Bi2CdInNa (P2/m); r²SCAN+rVV10; magnetic moment 0.0 μ_B/atom
EuMn(CO3)2 (R-3); HSE; calculated band-gap energy 3.1 eV
Lu2O5Zr (C2/m); DD-r²SCANH with spin-orbit coupling; DD-r2SCANH minimum direct gap minus fundamental gap 0.00 eV
BFeMn (Pnma); r²SCAN; elastic stiffness constant C44 179 GPa; elastic stiffness constant C55 122 GPa; elastic stiffness constant C66 202 GPa
Br6NaPbY (P-31c); r²SCAN+rVV10; average QTAIM charge of Na 0.87 e; average QTAIM charge of Pb 1.26 e; average QTAIM charge of Y 2.10 e; average QTAIM charge of Br -0.71 e
PdCrO2 (R-3m); vdW-DF-cx; lattice parameter a 2.869 Å; lattice parameter c 18.302 Å [experimental value: a = 2.923, c = 18.093 Å (delafossite, 300 K, hexagonal setting, synchrotron X-ray powder diffraction)]
CMn5Si3 (P6_3/mcm), u: 8.5, j: 0.99, double counting: fixed, bands: r2scan, kelvin: 780; r²SCAN+DMFT at 780 K with U = 8.5 eV, J = 0.99 eV and a fixed double counting; magnetic-ion PDOS normalized to the total DOS at the poorer DMFT gap edge (0 when the gap is absent or determined by a wide band) 0.00 %
Cr2IrRh5 (Amm2); r²SCAN; magnetic moment 0.0 μ_B/atom